Computed values

DFT-PBEsol gives ZrRhPdCu (Pmmm) a lattice constant a of 3.662 Å, a lattice constant b of 3.906 Å, a lattice constant c of 4.131 Å, a density of 10.23 g/cm³ and a mean distance to the nearest neighbour of 2.677 Å. HSE06+D3 predicts that carbon diselenide (Pnma) (remark: doubtful: two programs disagree under rVV10) has a lattice constant a of 9.298 Å. Experimentally, Mn2Mo3O8 (P63mc) has a = 5.798, c = 10.271 Å (single crystal, 300 K, single-crystal X-ray diffraction). DFT-PBE predicts that Mn2Mo3O8 (P63mc) has a lattice constant a of 5.822 Å and a lattice constant c of 10.261 Å. Experimentally, Li2IrO3 (C2/m) has a = 5.17, b = 8.937, c = 5.123 Å (powder XRD, on the paper's own axes). vdW-DF-cx predicts that α-Li2IrO3 (C2/m) has a lattice constant a of 5.043 Å, a lattice constant b of 8.921 Å, a lattice constant c of 5.120 Å and a cell angle β of 109.07 degrees. DFT (r2SCAN) gives Sn4Ge5Si5 (R3m) (-2% isotropic strain within the (0001) plane) a lattice constant a of 4.059 Å, a lattice constant c of 71.62 Å, a density of 4.769 g/cm³, a mean distance to the nearest neighbour of 2.474 Å, a shortest distance from Ge to its first shell of neighbours of 2.394 Å and a longest distance from Ge to its first shell of neighbours of 2.642 Å. Experimentally, CdSO4 (Pmn21) has a = 6.558, b = 4.698, c = 4.719 Å (diffraction, on the paper's own axes). revPBE+D3 predicts that alpha-CdSO4 (Pmn21) has a lattice constant a of 6.597 Å, a lattice constant b of 4.749 Å and a lattice constant c of 4.793 Å. DFT (r2SCAN) predicts that HfZr4C5 (C2/m) has a lattice constant a of 5.752 Å, a lattice constant b of 3.321 Å and a lattice constant c of 13.70 Å. DFT-PBEsol gives Ni3Cu (C2/m) a lattice constant a of 8.170 Å, a lattice constant b of 2.460 Å and a lattice constant c of 4.277 Å. In the lab, LaPd3 (Pm-3m) shows a = 4.225 Å (diffraction). DFT-PBE predicts that L12 LaPd3 has a lattice constant a of 4.229 Å. DFT (r2SCAN) gives platinum-site iron in CsHPtF6 (C2) (substituted fraction x = 1/4) a lattice constant a of 7.980 Å, a lattice constant b of 8.500 Å, a lattice constant c of 4.818 Å, a mean distance from the doped site to its 6 nearest neighbours of 1.878 Å and a change in volume per atom of -1.093 %. In the lab, Na2MoO4 (Fd-3m) shows a = 9.109 Å (298 K, time-of-flight neutron powder diffraction). vdW-DF-cx gives Na2MoO4 (Fd-3m) a lattice constant a of 9.146 Å. DFT (r2SCAN) predicts that titanium-site tungsten (site 2 of 2) in Ti4SnC2P (P-6m2) (substituted fraction x = 1/16) has a lattice constant a of 3.176 Å, a lattice constant c of 12.52 Å, a mean distance from the doped site to its 3 nearest neighbours of 2.119 Å and a change in volume per atom of -0.493 %. Experiment gives Cs2CdGe3Se8 (P212121) a = 7.705, b = 12.682, c = 17.821 Å (293 K, diffraction, on the paper's own axes). BEEF-vdW gives Cs2CdGe3Se8 (P2_12_12_1) a lattice constant a of 7.944 Å, a lattice constant b of 13.692 Å and a lattice constant c of 18.312 Å. DFT (r2SCAN) gives K2GaScO4 (P2/m) a lattice constant a of 5.420 Å, a lattice constant b of 3.131 Å, a lattice constant c of 6.343 Å, a density of 4.139 g/cm³, a mean distance to the nearest neighbour of 2.226 Å and a β of the conventional cell of 106.8 °. HSE06+D3 gives hafnium triselenide (Cmcm) (+1% isotropic strain within the (010) plane) a lattice constant a of 5.419 Å, a lattice constant b of 19.24 Å, a lattice constant c of 3.748 Å, a density of 7.060 g/cm³, a mean distance to the nearest neighbour of 2.522 Å and a shortest distance from Hf to its first shell of neighbours of 2.701 Å. As measured, Pd2In3 (P-3m1) has a = 4.537, c = 5.508 Å. hybrid DFT (HSE06) predicts that Pd2In3 (P-3m1) has a lattice constant a of 4.580 Å and a lattice constant c of 5.532 Å.